low quartz (SiO2), uniaxially strained by +3.6% along [0001], zero transverse strain
functional: PBEsol+D3
E_strained − E_unstrained: 6.247 meV per atom
uniaxial normal stress (compression negative): 4.511 GPa

orthorhombic CsNb2I7 in Fdd2
functional: a test of r2SCAN+rVV10's magnetic order (no splitting calculated)
mean AM spin splitting at the HSE06 level: 0.000 eV

Na4CuO4 in I4/m
functional: DFT-r2SCAN
remark: the magnetic order is undecided
net magnetic moment μ: 0.1 Bohr magnetons per atom

CaAlSiH in P3m1, on the lattice of SrAlSiH
functional: HSE06@PBE
calculated min. direct gap: 1.611 eV

monoclinic SnWO4 in Cc
functional: DFT-HSE06
calculated lowest direct bandgap: 2.00 eV
theoretical density: 7.28 g/cc
energy above the lowest-energy combination of other phases: 14 meV per atom
measured: SnWO4 (β, P213): band gap 2.7 eV (approximate)

orthorhombic SrBiF6 in Cmme
functional: DFT-PBEsol
theoretical density: 5.70 g/cc
total density of states (TDOS) at E_F: 0.39 per eV per atom

BaIn2O2S2 in P-6m2
functional: DFT-r2SCAN
theoretical density: 4.32 g/cc
energy above the lowest-energy combination of other phases: 203 meV per atom
cohesive energy per atom: 4.22 eV atom⁻¹

rhombohedral AlGaO3 in R3c, uniaxial strain ∥ [0001]: -0.5%
functional: DFT (LDA)
hole eff. mass (directional harmonic avg.): 1.497 mₑ
E_strained − E_unstrained: 0.288 meV per atom
uniaxial normal stress (compression negative): -1.789 GPa

orthorhombic NaFeO2 in Pna21
functional: PBE+U
maximum local magnetic moment: 3.59 μ_B
J_s: 0.00 T
FM stabilisation energy against the most favourable competing order: -338 meV per magnetic atom
measured: ordered moment 4.2 μB (β, for Fe, 290 K); NaFeO2 (R-3m): saturation moment per atom 1.25 μB (in a saturating field, pulsed-field magnetization to 25 T)

tetragonal RaRh2Ge2 in I4/mmm
functional: DFT-r2SCAN
net magnetic moment μ: 0.0 Bohr magnetons per atom

ZrGeSi2O8 in C2/m, at 4 GPa
functional: HSE06@PBE
calculated min. direct gap: 5.196 eV

hexagonal GeSiC2 in P-6m2, uniaxial strain ∥ [1-100]: -1%
functional: DFT-HSE06
calculated E_g: 2.1 eV

trigonal TiSiC2 in P3m1
functional: DFT-PBEsol
elastic stiffness coefficient c13: 135.8 GPa
elastic stiffness coefficient c33: 191.9 GPa
elastic stiffness coefficient c44: 70.91 GPa
Poisson's ratio (Hill): 0.311
polycrystalline longitudinal elastic wave velocity v_l: 8.867 km s⁻¹
isotropic aggregate V_S: 4.646 km s⁻¹

trigonal Cu2S in P-3m1
functional: r2SCAN+rVV10
volume per atom: 14 A^3/atom
measured: Cu2S (P43212): volume 15.02 Å³/atom (diffraction)

orthorhombic Au2ICl in Cmm2
functional: r2SCAN+rVV10
theoretical density: 8.13 g/cc
cohesive energy per atom: 2.76 eV atom⁻¹

FeCr3S6 in R3
functional: DFT-PBEsol
formation energy from the elements: -0.6 eV atom⁻¹

hexagonal WTiC2 in P-6m2
functional: DFT-r2SCAN
in-plane ρλ product: 12.35 10⁻¹⁶ Ω m²
ρλ along the c-axis: 15.04 10⁻¹⁶ Ω m²

tetragonal Hf2Ge in I4/mcm
functional: DFT-PBEsol
volume per atom: 19 A^3/atom

chalcopyrite CuInTe2
functional: PET-OMAD-S (machine-learned potential)
volume per atom: 30 A^3/atom
measured: volume 29.33 Å³/atom (diffraction)

cubic YFe4Ni3O12 in Im-3
functional: PBE+U
volume per atom: 10 A^3/atom

orthorhombic Pd3Ga2 in Pnma
functional: DFT-PBE
volume per atom: 15 A^3/atom

LaRu2B2 in Fddd
functional: DFT-r2SCAN
theoretical density: 7.97 g/cc
energy above the lowest-energy combination of other phases: -64 meV per atom
cohesive energy per atom: 6.37 eV atom⁻¹
total density of states (TDOS) at E_F: 0.38 per eV per atom

cubic LaZn in Pm-3m, (110)-plane biaxial strain: -0.5%
functional: revPBE
volume per atom: 27 A^3/atom
measured: unstrained LaZn (Pm-3m): volume 26.37 Å³/atom (diffraction)

500 °C-annealed GaP with a GaAs content of 40% and beryllium doping of 10^19.24 cm⁻³ (growth conditions: 1000 °C, anion share 0.65, 10^−2 bar hydrogen)
functional: HSE (33% exact exchange) with charged-cell correction
acceptor ionization energy E_A: 0.0317 eV